Po
First ionization energy: 8.42 eV

Er
First ionization energy: 6.11 eV

Se
First ionization energy: 9.75 eV

Be
First ionization energy: 9.32 eV

Sn
First ionization energy: 7.34 eV

Ce
First ionization energy: 5.54 eV

Ga
First ionization energy: 6.00 eV

C
First ionization energy: 11.26 eV

Co
First ionization energy: 7.88 eV

Li
First ionization energy: 5.39 eV